Formula  Space group  Case  measured  Functional  Remark  Result
Ru5Ir  #155  -  -  PBEsol  -  density of states within about 0.2 eV of the Fermi level 0.817 states/eV per atom; shear modulus (Hill average) 213.6 GPa; Young's modulus (Hill average) 534.2 GPa; elastic constant C11 639.3 GPa; elastic constant C12 211.2 GPa; elastic constant C13 197.9 GPa
InP (indium phosphide)  -  uniaxially strained by -0.75% along [001]  InP (F-43m): band gap 1.3 eV (p-type)  PBE  -  computed smallest direct gap 0.642 eV
CaPb2F6  I4/mmm  -  -  r2SCAN  -  volume 16.0 Å³ per atom
PrB3O6 (praseodymium metaborate)  #15  -  -  r2SCAN  4f levels left out  computed least direct gap 6.23 eV
vacancy-ordered double perovskite cesium hexachlorostannate  -  -  highest zone-centre phonon 308 cm⁻¹ (vacancy-ordered double perovskite, powder, Raman spectroscopy)  PBEsol  without LO-TO splitting  highest zone-center phonon 293 cm⁻¹
hexagonal-diamond germanium  -  at a pressure of 6 GPa  Ge (P63/mmc): a = 3.986, c = 6.577 Å (nanostructure, synchrotron X-ray diffraction); Ge (α, Fd-3m) at ambient pressure: density 5.32 g/cm³  PBEsol  -  lattice constant a 3.897 Å; lattice constant c 6.430 Å; density 5.704 g/cm³; mean distance to the nearest neighbour 2.392 Å; shortest distance from Ge to its first shell of neighbours 2.392 Å; longest distance from Ge to its first shell of neighbours 2.404 Å
ZrSnMo2S6  P6322  -  -  r2SCAN+rVV10  -  density 4.73 g/cm³; cohesive energy 5.05 eV/atom
TiRuBe2  #225  -  -  r2SCAN  -  density 6.11 g/cm³; cohesive energy 4.96 eV/atom; states at Fermi level 0.66 per eV per atom
ordered Ge0.5Si0.5O2  #7  -  -  PBE0@PBE  -  computed band gap 7.42 eV
MgRh2Tl  #225  -  -  r2SCAN  -  phonon-limited resistivity at 300 K 5.3 μΩ cm
Li2CrO3  #15  -  -  r2SCAN+U  -  density 3.19 g/cm³; energy above competing phases 3 meV/atom
Zr2Rh2In  P4/mbm  -  -  r2SCAN  -  density 8.95 g/cm³; energy above competing phases 2 meV/atom; cohesive energy 5.72 eV/atom; states at Fermi level 0.59 per eV per atom
Ta2VMoC2  #156  -  -  MACE-MPA-0 (machine-learned potential)  -  shear modulus (Hill average) 117.4 GPa; Young's modulus (Hill average) 309.4 GPa; elastic constant C11 492.1 GPa; elastic constant C12 180.0 GPa; elastic constant C13 181.0 GPa; elastic constant C33 477.0 GPa
ordered Cd0.5Zn0.5S  #115  biaxial ε_∥ = +1.2%, (001) plane  -  PBEsol  -  transverse speed of sound in a polycrystal 2.298 km/s; elastic Debye temperature 274.3 K
Cs2Sr2W2O9  #164  -  -  r2SCAN  -  density 6.95 g/cm³; energy above competing phases 81 meV/atom; cohesive energy 5.70 eV/atom
hcp Sn  P63/mmc  -  -  r2SCAN  -  resistivity times mean free path, ρλ (along c) 6.803 10⁻¹⁶ Ω m²; energy relative to the β-tin structure 118.8 meV/atom
gamma-InSe  R3m  sheet, 1 layer  -  PBE+D3(BJ)  -  cleavage energy 0.30 J/m²
NaSnAs  P63mc  -  -  r2SCAN+rVV10  -  volume 27.2 Å³ per atom
Sr14C38P7  #147  wavelength: 633, thickness: 10  -  r2SCAN+rVV10  -  redness a* -4; yellowness b* 8; chroma C* 9; share of sunlight that a flat surface absorbs 60 %; transmittance of daylight through a film 10 nm thick 68 %; width of the hyperbolic range of photon energy 1.30 eV
Ge2P2Se6  #148  -  Ge2P2Se6 (amorphous): density 3.9 g/cm³ (glass)  r2SCAN+rVV10  -  density 4.52 g/cm³; energy above competing phases 60 meV/atom; cohesive energy 3.30 eV/atom
LuMgIn2  #63  -  -  PBEsol with the coupling to phonons  -  Sommerfeld coefficient γ 5.01 mJ/(mol K²)
HfZrGeSi3N8  Pm  -  -  r2SCAN+D3(BJ)  -  electron effective mass 0.98 electron masses
TaMoTe2Se2  P-3m1  -  -  r2SCAN+rVV10  -  magnetic moment 0.12 μB per atom
hexagonal titanium diboride  -  -  -  r2SCAN  -  density of states within about 0.2 eV of the Fermi level 0.125 states/eV per atom